Simulation summary

We ran r2SCAN on monoclinic Pd-Ag-Au compound Pd₄AgAu₃ in P2/m, monoclinic and found that its bulk modulus is 161 GPa.

We ran r2SCAN on rhombohedral ScTaC₂ (scandium tantalum carbide) in R3̄m, rhombohedral and found that its bulk modulus is 244 GPa.

We ran r2SCAN on tetragonal ReMn₃Al₅Si₃ (rhenium manganese aluminum silicide) in P4mm, tetragonal and found that its bulk modulus is 164 GPa.

We ran r2SCAN on tetragonal Ca-Nb-Ir compound CaNbIr in P4/nmm, tetragonal and found that its bulk modulus is 88 GPa.

We ran PBEsol on InGa3P3Sb in P3m1 and found that its bulk modulus is 67 GPa.

When monoclinic Ag₂Cd₂AlV₃O₁₂ in Cc, monoclinic is calculated with PBEsol, the bulk modulus is 102 GPa.

We ran r²SCAN+rVV10 on CuAu-ordered InGaP₂ in P4̄m2, tetragonal and found that its bulk modulus is 79 GPa.

When Pt3Ge2 in Pnma is calculated with r2SCAN, the bulk modulus is 186 GPa.

When tetragonal Y-Mg-Pt compound Y₂MgPt₂ in P4/mbm, tetragonal is calculated with r2SCAN, the bulk modulus is 97 GPa.

When chalcopyrite ZnSiN₂ is calculated with HISS, the bulk modulus is 232 GPa.

When orthorhombic Fe-Ir compound Fe₅Ir₃ in Cmmm, orthorhombic is calculated with r2SCAN, the bulk modulus is 237 GPa.

We ran r2SCAN on Be2TeSe in I-42d and found that its bulk modulus is 68 GPa.

We ran r2SCAN on monoclinic Ca-Rh-Ga compound Ca₂RhGa₂ in C2/m, monoclinic and found that its bulk modulus is 57 GPa.

We ran MACE-MPA-0 (machine-learned potential) on trigonal BaSr₂As₂ (barium strontium arsenide) in P3̄m1, trigonal and found that its bulk modulus is 32 GPa.

When rhombohedral Zr₇N₆H₂ in R3̄m, rhombohedral is calculated with r2SCAN, the bulk modulus is 234 GPa.

When orthorhombic SrLaAl₃O₇ (strontium lanthanum aluminum oxide) in Cmm2, orthorhombic is calculated with r2SCAN, the bulk modulus is 119 GPa.

When tetragonal Sc-Ru-Ga compound Sc₂RuGa₈ in P4/mmm, tetragonal is calculated with r2SCAN, the bulk modulus is 95 GPa.

When rhombohedral Mo₂O₃ (molybdenum oxide) in R3̄c, rhombohedral is calculated with r²SCAN+U, the bulk modulus is 196 GPa.

When CuZn2InSe4 in I-4 is calculated with r²SCAN+rVV10, the bulk modulus is 66 GPa.

We ran r2SCAN on YPd5Te in P4/mmm and found that its bulk modulus is 128 GPa.

We ran PBEsol on Ca4Sc4Ga2O13 in I-42m and found that its bulk modulus is 81 GPa.

When monoclinic LuPS₄ in P2₁/c, monoclinic is calculated with r²SCAN+rVV10, the bulk modulus is 25 GPa.

We ran r2SCAN on trigonal Ta-Fe-Ir compound TaFe₄Ir in P3m1, trigonal and found that its bulk modulus is 205 GPa.

We ran r2SCAN on ZrTaNi6 in P-6m2 and found that its bulk modulus is 217 GPa.

We ran r2SCAN on orthorhombic W-Rh-Pt compound W₂RhPt in Pmm2, orthorhombic and found that its bulk modulus is 320 GPa.

We ran r2SCAN on monoclinic Ba-Ag-Al compound BaAgAl in C2/m, monoclinic and found that its bulk modulus is 36 GPa.

We ran r²SCAN+rVV10 on monoclinic Zr₈N₇ (zirconium nitride) in C2/m, monoclinic and found that its bulk modulus is 241 GPa.

When cubic Gd-V-Al compound GdV₂Al₂₀ in Fd3̄m, cubic is calculated with r2SCAN, the bulk modulus is 101 GPa.

We ran PET-OMat-S+D3(BJ) (machine-learned potential) on hexagonal CrAs₂ (chromium arsenide) in P6̄m2, hexagonal and found that its bulk modulus is 87 GPa.

We ran r2SCAN on Zr4Os2In5 in Pbam and found that its bulk modulus is 109 GPa.

When orthorhombic BiMn₂O₅ (bismuth manganese oxide) in Pbam, orthorhombic is calculated with PBEsol, the bulk modulus is 157 GPa. As measured, it has a bulk modulus of 138 GPa (synchrotron powder XRD in diamond anvil cell).

We ran PBE0 on Pb4FeSb6S14 in P21/c and found that its bulk modulus is 24 GPa.